beta-ZnP<sub>2</sub>, v<sub>P</sub>, site 4e at 0.38 0.57 0.72
functional: DD-RSH-CAM
remark: further charges may be stable
emission FWHM at room temperature for electron capture in charge state +1: 0.22 eV

Dy2Fe17C3 (R-3m)
functional: r2SCAN
bulk elastic modulus: 154 GPa

Cs2Cd3Te4 (Ibam)
functional: LAK
a-axis lattice constant: 6.914 angstrom
cell parameter along the b axis: 13.450 angstrom
lattice constant c: 15.949 angstrom
measured: a = 6.667, b = 13.01, c = 15.39 Å (diffraction, on the paper's own axes)

RbSb<sub>4</sub>F<sub>13</sub> (I4/m), conduction electrons
functional: r2SCAN + SOC
300 K Seebeck coefficient when doped to 1e+18 carriers per cubic centimeter: -624 uV/K
300 K Seebeck coefficient when doped to 1e+19 carriers per cubic centimeter: -426 uV/K
300 K Seebeck coefficient when doped to 1e+20 carriers per cubic centimeter: -236 uV/K
300 K Seebeck coefficient when doped to 1e+21 carriers per cubic centimeter: -78 uV/K

monolayer SnO contacted by Mo(100)
functional: r2SCAN+rVV10
remark: the sheet didn't stay whole
rigid work of separation: 2.987 J m⁻²
interlayer distance: 2.259 angstrom
WF of the contact: 3.906 eV
vacuum level change (sheet-covered minus bare surface): 0.196 eV

C14H10Cl2Cu2N4 (P21/c)
functional: HSE06
calculated band gap: 1.71 eV

RbLiHfF<sub>6</sub> (P-31c)
functional: r2SCAN
convex hull distance ΔE<sub>hull</sub>: 29 meV atom⁻¹
cohesive energy: 5.23 eV atom⁻¹
ρ: 4.17 g/cm3
SOC-corrected formation energy: -3.677 eV atom⁻¹

TiRuRhAl (F-43m), conduction electrons
functional: HSE06 + SOC
300 K Seebeck coefficient when doped to 1e+18 carriers per cubic centimeter: -624 uV/K
300 K Seebeck coefficient when doped to 1e+19 carriers per cubic centimeter: -426 uV/K
300 K Seebeck coefficient when doped to 1e+20 carriers per cubic centimeter: -229 uV/K
300 K Seebeck coefficient when doped to 1e+21 carriers per cubic centimeter: -62 uV/K

La<sub>5</sub>PtAu<sub>2</sub> (Pbam)
functional: r2SCAN
unscreened Drude ħω_p: 2.20 eV
minimum unscreened plasma energy over polarizations: 1.81 eV
energy of the lowest plasmon mode: 11.75 eV
quasi-static Q<sub>LSPR</sub> (−ε<sub>1</sub>/ε<sub>2</sub>) at 633 nm: 0.73
solar absorptance of an opaque sample: 34 %
luminous transmittance of a 10 nm thick film: 33 %

CsK<sub>2</sub>BO<sub>3</sub> (Pmmn)
functional: r2SCAN + SOC
E<sub>g</sub> (r2SCAN+SOC): 3.52 eV

Sr<sub>5</sub>Rh<sub>3</sub> (P6<sub>3</sub>/mcm)
functional: r2SCAN
Drude plasma frequency: 2.18 eV
square root of the mean-square Fermi velocity: 3.18 ×10⁵ m/s
ρλ: 35.6 ×10⁻¹⁶ Ω m²
minimum plasma frequency: 1.55 eV
ω<sub>p</sub>,max: 3.07 eV
resistivity scaling figure of merit ρλ for the best axis: 18.8 ×10⁻¹⁶ Ω m²

K<sub>5</sub>AuI<sub>4</sub> (C2/m)
functional: LDA
remark: doubtful: it includes the strain energy of another functional's geometry
ΔE<sub>f</sub>: -1.37 eV atom⁻¹

Zn(NH<sub>3</sub>)CO<sub>3</sub> (Pna2<sub>1</sub>)
functional: r2SCAN+rVV10
CBM effective mass: 0.61 m_e

In3NbS6 (P3m1)
functional: r2SCAN+rVV10
ρ: 4.69 g/cm3
formation energy with respect to competing phases: 25 meV atom⁻¹
cohesive energy: 4.21 eV atom⁻¹
electronic density of states at the Fermi level N(E<sub>F</sub>): 0.08 per eV per atom

Sc<sub>4</sub>C<sub>2</sub>SbS (P-6m2)
functional: r2SCAN
DOS at the Fermi level (SOC included): 0.16 per eV per atom

Na2Dy2B2TeO10 (P21/c)
functional: r2SCAN
B a-axis RMS displacement at 298 K: 0.070 angstrom
rms vibrational amplitude of B in the b direction at 298 K: 0.079 angstrom
square root of the c-axis mean-square displacement (MSD) of B at 298 K: 0.080 angstrom
Te a-axis RMS displacement at 298 K: 0.067 angstrom
rms vibrational amplitude of Te in the b direction at 298 K: 0.057 angstrom
square root of the c-axis mean-square displacement (MSD) of Te at 298 K: 0.056 angstrom

C<sub>14</sub>H<sub>26</sub>NiO<sub>6</sub> (P-1)
functional: r2SCAN+rVV10
mean Ni Bader volume: 8.7 Å3
mean H Bader volume: 6.1 Å3
mean C Bader volume: 9.0 Å3
mean O Bader volume: 14.0 Å3

1T-PtSe<sub>2</sub> (P-3m1), +2.25% shear strain between [1-100] and [11-20]
functional: PBEsol
calculated band gap: 0.00 eV
measured: PtSe2 (1T, P-3m1): band gap = 0.62 eV (film, bilayer, scanning tunneling spectroscopy)

NaHf<sub>2</sub>(AsO<sub>4</sub>)<sub>3</sub> (R-3c), v<sub>As</sub> (q = 0), As-rich
functional: r2SCAN
defect formation energy (no ionic relaxation): 13.97 eV
ΔM<sub>net</sub>: 1 μB

CaCuP<sub>2</sub> (Fmm2)
functional: r2SCAN
V<sub>zz</sub> at the Ca nucleus: -0.25 ×10²¹ V/m²
asymmetry parameter of the electric field gradient at Ca: 0.80
magnitude of the Ca quadrupole coupling constant: 0.243 MHz
maximum calcium nuclear quadrupole resonance (NQR) frequency: 0.048 MHz
V<sub>zz</sub> at the Cu nucleus: 1.72 ×10²¹ V/m²
asymmetry parameter of the electric field gradient at Cu: 0.31

PdSc<sub>6</sub>S<sub>4</sub> (Cmcm)
functional: r2SCAN
imaginary dielectric function ε<sub>2</sub> (interband only) at 0.5 eV: 62
imaginary dielectric function ε<sub>2</sub> (interband only) at 0.75 eV: 37
imaginary dielectric function ε<sub>2</sub> (interband only) at 1 eV: 34
imaginary dielectric function ε<sub>2</sub> (interband only) at 1.25 eV: 29
imaginary dielectric function ε<sub>2</sub> (interband only) at 1.5 eV: 16
imaginary dielectric function ε<sub>2</sub> (interband only) at 2 eV: 9.6

YPdGa<sub>2</sub> (Cmcm), v<sub>Pd</sub> (q = 0), 32-atom cell, from the pure elements
functional: r2SCAN
defect formation energy: 2.53 eV

TlLa3O6 (Cmc21)
functional: r2SCAN shifted to the HSE06 gap
lowest photon energy with direct absorption coefficient α<sub>dir</sub> ≥ 1 μm⁻¹: 3.30 eV
calculated blueshift of the absorption onset from the bandgap: 0.14 eV
lowest photon energy with direct absorption coefficient α<sub>dir</sub> ≥ 10 μm⁻¹: 3.61 eV
direct-transition absorption coefficient α(589 nm): 0.00 per μm
maximum theoretical PV efficiency for a 0.5-micrometer-thick absorber (direct absorption only): 2.1 %

Li<sub>4</sub>CoPoO<sub>6</sub> (C2)
functional: r2SCAN+U shifted to the HSE06 gap
principal index of refraction at λ = 589 nm with vibration direction 31° from c: 2.08
index of refraction at 589 nm along a principal axis tilted 11° from a: 2.23
refractive index at 589 nm for light polarized along b: 2.27

BaV2O2F8 (P-1), at 600 K
functional: r2SCAN+rVV10
median mean free path of heat carriers: 4.0 nm
v<sub>median</sub> of heat-carrying phonons: 2.3 km/s
median heat-carrier lifetime: 1.7 ps

Na2Mn2GeO5 (Pnma)
functional: r2SCAN
site magnetic moment (max.): 3.89 μB
magnetization: 0.00 T
energy change from FM to the most stable non-FM ordering: -104 meV per magnetic atom

ordered Ba<sub>0.25</sub>Sr<sub>0.5</sub>Ca<sub>0.25</sub>Se (P2/m)
functional: r2SCAN+rVV10
convex hull distance ΔE<sub>hull</sub>: 40 meV atom⁻¹
cohesive energy: 4.73 eV atom⁻¹
ρ: 4.51 g/cm3

Ta<sub>2</sub>Se (P4/nmm), +3% biaxial strain in the (001) plane, other dimensions held
functional: r2SCAN+D3(BJ)
softest optical mode frequency at q = 0 (negative if unstable): 40.76 cm^-1

KBS4O14 (Cc)
functional: r2SCAN
mean K Bader volume: 20.4 Å3
mean B Bader volume: 1.2 Å3
mean S Bader volume: 3.9 Å3
mean O Bader volume: 17.1 Å3

Hf<sub>5</sub>Ga<sub>3</sub>/InGaP<sub>2</sub>(001) stack
functional: r2SCAN
areal energy density of the interface: -0.52 J m⁻²

CsUTaO<sub>6</sub> (Imma)
functional: r2SCAN
ΔE<sub>f</sub>: -3.09 eV atom⁻¹

Fd-3m LaRh2(111) on R-3c Al2O3(0001)
functional: r2SCAN+rVV10
remark: this method failed a lab check: work of separation
W<sub>sep</sub>: 2.00 J m⁻²